r2SCAN+rVV10 predicts that RaPbSn [P$\bar{3}$m1] has a volume of 38.5 Å³ per atom.
r2SCAN predicts that PdBr$_{2}$ [R$\bar{3}$m] has a volume of 26.6 Å³ per atom. In the lab, PdBr2 (C2/c) shows a volume of 27.39 Å³/atom (diffraction).
PBE+D3(BJ) gives rock-salt BaTe [Fm-3m] (-0.75% uniaxial strain along [001]) a volume of 42.2 Å³ per atom. In experiments on unstrained BaTe (Fm-3m), the volume is 42.62 Å³/atom (diffraction).
r2SCAN gives CsKP$_{3}$ [Fmmm] a volume of 32.7 Å³ per atom.
r2SCAN gives anatase HfO$_{2}$ a volume of 14.0 Å³ per atom. As measured, HfO2 (P21/c) has a volume of 11.53 Å³/atom (diffraction).
r2SCAN+rVV10 gives Ca$_{2}$SCl$_{2}$ [P$\bar{3}$m1] a volume of 25.4 Å³ per atom.
r2SCAN predicts that Li$_{2}$N$_{2}$S$_{3}$O$_{3}$ [C2] (-1% uniaxial deformation along [100]) has a volume of 14.4 Å³ per atom.
PET-OMAD-S (machine-learned potential) gives MgO [Fm-3m] a volume of 9.4 Å³ per atom. When MgO (Fm-3m) is measured, the volume is 9.34 Å³/atom (296 K, diffraction).
PET-OMat-S+D3(BJ) (machine-learned potential) gives ordered SnS$_{0.75}$Se$_{1.25}$ [Cm] (Cm ordered phase, 46% dissimilar pairs) a volume of 24.7 Å³ per atom.
r2SCAN+rVV10 gives KTeSe [P4$_{1}$2$_{1}$2] a volume of 38.5 Å³ per atom.
r2SCAN predicts that HfCu$_{2}$ [P6/mmm] has a volume of 14.8 Å³ per atom.
PET-OMat-S (machine-learned potential) predicts that Al$_{2}$InN$_{3}$ [P$\bar{3}$m1] has a volume of 9.9 Å³ per atom.
r2SCAN+rVV10 predicts that Zr$_{4}$RuAs [I422] has a volume of 19.5 Å³ per atom.
r2SCAN+rVV10 predicts that RbTcCl$_{5}$ [C2/c] has a volume of 27.8 Å³ per atom.
HSE06 predicts that BaZnO2 [P3121] has a volume of 16.8 Å³ per atom. When it is measured, the volume is 17.00 Å³/atom (diffraction).
PBE gives Ru$_{2}$ZrGe [Fm$\bar{3}$m] a volume of 15.5 Å³ per atom.
r2SCAN predicts that NaPd$_{3}$H [Pm$\bar{3}$m] has a volume of 13.1 Å³ per atom.
PBEsol predicts that Li$_{2}$TaNbN$_{2}$Cl$_{2}$ [P$\bar{6}$m2] (periodic 1/1 multilayer) has a volume of 13.1 Å³ per atom.
r2SCAN gives CsO [Immm] (+2.4% (001) biaxial strain) a volume of 27.4 Å³ per atom. In the lab, unstrained CsO (Immm) shows a volume of 26.11 Å³/atom (diffraction).
PBE gives Rb$_{2}$Mn$_{5}$Te$_{6}$ [Cm] a volume of 34.1 Å³ per atom.
r2SCAN+D3(BJ)-ATM gives Mo$_{3}$NbN$_{4}$ [P4/mmm] a volume of 10.2 Å³ per atom.
PBEsol predicts that B3 BeSe (12 GPa) has a volume of 15.1 Å³ per atom.
r2SCAN gives UPtAs [F$\bar{4}$3m] a volume of 22.9 Å³ per atom.
r2SCAN predicts that Ta [Im-3m] has a volume of 18.1 Å³ per atom. As measured, it has a volume of 18.06 Å³/atom (diffraction).